Simulation summary

According to r²SCAN+D4, La₂AlInO₆ in R3̄ (remark: doubtful) has a harmonic mean of the directional hole effective masses of 1.519 m₀.
According to r2SCAN meta-GGA, CsMg₄Bi₃ in P4/mmm has a frequency of the lowest Γ-point optical mode (negative values denote imaginary frequencies) of 39.15 cm^-1.
At the SOGGA level, AgInBi(100) surface in Immm (thickness t = 6.2 Å) (remark: doubtful: it includes the strain energy of another functional's geometry) shows a surface energy of 0.70 J/m2.
At the DFT (PBEsol) level, alpha-cristobalite GeO₂ in P4₁2₁2 (remark: doubtful) shows an orientation-averaged phonon thermal conductivity at room temperature of 5.664 W/mK, a κL,c(300 K) of 7.696 W/mK and a Tr(κL)/3 at room temperature with zero isotopic mass variance of 5.702 W/mK. Experiment gives GeO2 (P42/mnm) a thermal conductivity of 52.9 W/(m K) (film, 1100 nm, along c, 300 K, time-domain thermoreflectance).
According to MS0, Ca₂Cu₃Zn in R3̄m has an electronic density of states near the Fermi level (within about 0.2 eV) of 0.476 states/eV per atom.
At the HSE06 hybrid DFT level, Ca₂Si₃O₈ in C2/m (under biaxial strain of +0.5% in the (001) plane) shows a calculated minimum direct band gap of 6.607 eV, a median ħω of optical transitions of 14.84 eV, an E_strained − E_unstrained of 0.317 meV/atom and a mean in-plane stress σ∥ (positive = tensile) of 1.208 GPa.
At the r²SCAN+SOC level, TlPbVO₅ in C2/c shows a SOC-induced valence-band spin splitting of 0.00 meV, a valence-band linear Rashba/Dresselhaus spin-splitting coefficient of 0.00 eV Å, a conduction band spin-splitting energy of 0.00 meV and a coefficient α of the linear-in-k spin splitting in the conduction band of 0.00 eV Å.
At the DFT (PBEsol) level, LaYScAlO₆ in R3 (under biaxial strain of +0.8% in the (0001) plane) shows a volume per atom of 11.8 A^3/atom.
At the DFT (PBEsol) level, ZrTiN2 in C2/m shows an electronic density of states near the Fermi level (within about 0.4 eV) of 0.385 states/eV per atom and an E − E(C2 ordering) of -12.78 meV/atom.
At the r²SCAN with HSE06 band edges level, an aluminum atom occupying a tin lattice site (AlSn) in stannite Cu₂CdSnS₄ (in the growth environment that most promotes this defect) shows a defect formation enthalpy with the Fermi energy at midgap of 0.41 eV.
At the WC level, Rb₂MgCdF₆ in Fm3̄m shows a calculated minimum direct band gap of 4.966 eV.
According to r2SCAN meta-GGA, Ba2YZrO6 in C2/m has a volume magnetization μ0M of 0.073 T and a spin polarisation at the Fermi level of -100 %.